The ionization energy of molybdenum is 684 kJ/mol.

In the gas phase, helium has an ionization energy of 2372 kJ/mol as a free atom.

The element osmium has an ionization energy of 814 kJ/mol.

For praseodymium, the ionization energy is 528 kJ/mol.